Simulation summary

| Crystal | Space group | Functional | Result | observed |
|---|---|---|---|---|
| Na6O(AsO4)I | F-43m | HSE06 | theoretical direct band gap 3.69 eV; theoretical band gap including spin-orbit coupling 3.61 eV; theoretical min. direct gap (incl. SOC) 3.66 eV | - |
| C18H22MgO14 | P-1 | HSE06 | theoretical direct band gap 4.27 eV; theoretical band gap including spin-orbit coupling 4.18 eV | - |
| KFe(CO3)(PO4) | P21 | HSE06 | theoretical direct band gap 1.38 eV | - |
| Na2HfTeO6 | R-3 | HSE06 | theoretical direct band gap 4.98 eV; theoretical band gap including spin-orbit coupling 4.86 eV; theoretical min. direct gap (incl. SOC) 4.98 eV | - |
| Pb3TiO5 | P21 | HSEsol | theoretical direct band gap 3.71 eV; theoretical band gap including spin-orbit coupling 3.28 eV; density ρ 7.87 g/cm^3; formation energy with respect to competing phases 41 meV atom⁻¹ | - |
| BaLaAgTe2S | Cmcm | HSE06 | theoretical direct band gap 2.10 eV; theoretical band gap including spin-orbit coupling 1.43 eV; theoretical min. direct gap (incl. SOC) 1.99 eV | - |
| CsCeCdSe3 | Cmcm | r2SCAN+rVV10 | theoretical direct band gap 1.09 eV | band gap = 2.4 eV (orthorhombic) |
| C17H26N2O9 | P1 | HSE06 | theoretical direct band gap 5.85 eV; theoretical band gap including spin-orbit coupling 5.85 eV | - |
| FePdF6 | R-3 | HSE06 | theoretical direct band gap 2.26 eV | - |
| Sr3TeO6 | P21/c | HSE06 | theoretical direct band gap 5.33 eV; theoretical band gap including spin-orbit coupling 5.15 eV; theoretical min. direct gap (incl. SOC) 5.34 eV | - |
| KTl2CrF6 | Fm-3m | HSE06 | theoretical direct band gap 4.63 eV; theoretical band gap including spin-orbit coupling 4.42 eV | - |
| SrBiO2Cl | Cmcm | HSE06 | theoretical direct band gap 4.65 eV | band gap = 3.5 eV (powder) |
| AgInI2 | I4/mcm | HSE06 | theoretical direct band gap 1.28 eV | - |
| LiNbSe3 | Cc | HSE06 | theoretical direct band gap 1.21 eV; theoretical band gap including spin-orbit coupling 1.16 eV | - |
| LaBiFe2O6 | Pmc21 | HSE06 | theoretical direct band gap 3.60 eV | LaBiFe2O6 (orthorhombic perovskite, Pnma): band gap = 2.17 eV (ceramic, UV-Vis-NIR diffuse reflectance) |
| ScNbF7 | P21 | HSE06+D3 | theoretical direct band gap 3.00 eV; density ρ 3.98 g/cm^3 | - |